DFT results

Ir2Al5 in Cccm
functional: r²SCAN
Re(ε) at 633 nm: 7.0
imaginary part of the dielectric function at 633 nm: 17

Al3PO7 in R3m
functional: DFT-LDA
electron effective mass: 0.45 m0

Si2N2O in Cmc21, P at the Si position adjacent to P at the Si position (P_{Si}–P_{Si})
functional: HSE
metastable ε(+1/+2) − Ev: 4.03 eV
metastable Ec − ε(+1/+2): 2.57 eV
metastable ε(0/+1) − Ev: 2.59 eV
metastable Ec − ε(0/+1): 4.02 eV
metastable ε(-1/0) − Ev: 5.79 eV
metastable Ec − ε(-1/0): 0.81 eV

Ti2RuSi2 in P4/mbm
functional: r²SCAN
Si–Si nearest-neighbor distance: 2.38 Å
shortest Ru–Si distance: 2.39 Å
shortest Ti–Si distance: 2.56 Å

Mg2ZnP2 in P3m1
functional: r2SCAN with spin–orbit coupling
thermoelectric power of the undoped crystal at 900 K with density-of-states scattering: -422 μV K⁻¹

K3NaHf2O6 in C2/m
functional: r²SCAN
effective mass of holes at an angle of 18° to [10−1]: 2.3 m0
mh* (∥ b): 4.9 m0
effective mass of holes at an angle of 10° to [101]: 6.8 m0

Rb2PdI2Br4 in I4/mmm
functional: r2SCAN+rVV10
V/N: 33.4 Å3/atom
experiment: volume 35.45 Å³/atom (diffraction)

ErAl3 in R-3m
functional: r²SCAN
remark: metallic, and in good metals electrons carry most of the heat
B/G: 1.24
P-wave velocity VP: 5.63 km s⁻¹
vt: 3.51 km s⁻¹
average sound velocity: 3.87 km s⁻¹
characteristic Debye temperature Θ: 434 K
minimal lattice thermal conductivity (k_min): 1.0 W m-1 K-1

monolayer Sb2Te3 on Ru(0001)
functional: r2SCAN+rVV10
remark: the sheet didn't stay whole
unrelaxed work of separation W_sep: 2.10 J/m²
interlayer distance: 2.30 Å
WF of the contact: 4.97 eV
vacuum-level shift ΔE_vac upon sheet adsorption: -0.578 eV

Tl2PbHgCl4 in C2/m
functional: r2SCAN+rVV10
EFG Vzz (Tl): 4.61 ×10²¹ V/m²
EFG Vzz (Pb): 8.45 ×10²¹ V/m²
lead electric field gradient (EFG) asymmetry parameter: 0.56

2H-MoSe2, calculated at 300 K
functional: r2SCAN+rVV10
phonon frequency at which cumulative κ_lat reaches 50% of the total: 61 cm^-1
phonon frequency at which cumulative κ_lat reaches 90% of the total: 126 cm^-1

RbK2ScCl6 in R-3, +1.5% [11-20] uniaxial strain
functional: GGA-PBEsol
theoretical smallest direct gap: 4.255 eV